With DFT-HSE06, we obtain for Ag2PtF8 [C2/m, no. 12] a maximum absolute site-projected moment within Ag spheres of 0.59 μ_B and a maximum absolute site-projected moment within F spheres of 0.13 μ_B.

Calculations on a (01-12)-oriented surface of AlCrO2 [R-3m, no. 166] with DFT-r2SCAN yield an E_vac − E_VBM of 4.13 eV.

With r²SCAN+rVV10 with HSE06 band edges, we obtain for a F-for-Se substitution (FSe) in Na3Tm2InSe6 [C2/m, no. 12] (Wyckoff position 8j (0.24, 0.34, 0.73)) a number of unpaired electrons in the +1 charge state of 0.00, a number of unpaired electrons in the 0 charge state of 1 and a number of unpaired electrons in the -1 charge state of 0.00.

With DFT-HSE06, we obtain for As2Se2S [P-1, no. 2] a computed bandgap of 1.14 eV. When As2Se2S (amorphous) is measured, the optical gap is 1.62 eV (298 K, photon energy where absorption coefficient is about 8 cm-1, optical transmission).

With DFT-r2SCAN, we obtain for Ba8RhPdAu2 [P2/m] a Ba-5d N(E_F) per eV per Ba atom of 0.46, a Rh-4d N(E_F) per eV per Rh atom of 0.11, a Pd-4d N(E_F) per eV per Pd atom of 0.038 and an Au-5d N(E_F) per eV per Au atom of 0.016.

With HSE06 with spin–orbit coupling, we obtain for holes in BaSc2S4 [Pnma, no. 62] a peak relaxation-time-normalized power factor at 300 K with S at least 100 μV K⁻¹ in absolute value of 5.1 ×10¹⁰ W/(m K² s).

With DFT-r2SCAN, we obtain for a (010)-oriented surface of Ba2NiIrIn4 [Amm2, no. 38] (Ba2NiIrIn4 termination above Ba2NiIrIn4) a surface relaxation Δz of the outer Ba atoms (relative to the slab center, outward positive) of 0.03 angstrom, a surface relaxation Δz of the outer Ni atoms (relative to the slab center, outward positive) of -0.32 angstrom, a surface relaxation Δz of the outer Ir atoms (relative to the slab center, outward positive) of -0.29 angstrom and a surface relaxation Δz of the outer In atoms (relative to the slab center, outward positive) of 0.04 angstrom.

Calculations on AgSnSbS4 [Imma, no. 74] with DFT-HSE06 yield a computed direct gap E_g^dir of 1.24 eV, a computed band gap with SOC of 0.42 eV and a computed smallest same-k valence-to-conduction gap with SOC of 1.24 eV.

With r²SCAN+rVV10, we obtain for VS2 [P63/mmc] (layer: kind 2 of 2) a net magnetic moment of the monolayer of 1 μB per formula unit, a monolayer thickness between outermost atomic centers of 2.96 angstrom, a single-layer strain on separation from the parent crystal of -1.0 %, a bulk interlayer spacing of 5.90 angstrom and a shortest interlayer contact of 3.51 angstrom.

Calculations on chalcopyrite BeSiAs2 [I-42d, no. 122] with ensemble Monte Carlo (on r²SCAN's valleys corrected by HSE06) yield an electron drift velocity under an applied field of 100 kV/cm of 1.14 10⁷ cm/s.

Calculations on an oxygen–zirconium divacancy (VO–VZr) in monoclinic zirconium dioxide [P21/c, no. 14] with DFT-HSE06 (remark: shallow levels aren't counted) yield a most negative thermodynamically stable charge state of -3 e.

With r²SCAN+rVV10 and r²SCAN, we obtain for ordered Ga0.5Al0.5Sb [I-42d, no. 122] (remark: signs depend on the cell's orientation) a piezoelectric matrix element d14 (strain-charge form) of -3.4 pC/N and a piezoelectric matrix element d36 (strain-charge form) of -3.7 pC/N.

Calculations on the CsCl-type NdCd(111)/trigonal SiO2(10-10) interface with r²SCAN+rVV10 with HSE06 band edges (remark: this method failed a lab check: a barrier's change between two metals on one substrate; 4f levels left out) yield a Schottky barrier height for holes of 5.41 eV.

With DFT-r2SCAN, we obtain for gallium niobate [I41/a, no. 88] a mean atomic volume of 10.0 Å³ per atom. In experiments on GaNbO4 (C2), the volume is 12.59 Å³/atom (diffraction).

With DFT-HSE06, we obtain for In3P2 [P-3m1, no. 164] a formation energy per atom of 0.06 eV/atom.

Calculations on In2Te [P63/mmc, no. 194] with DFT (LDA) yield a near-Fermi-level density of states (DOS, window half-width ≈ 0.2 eV) of 0.349 states/eV per atom.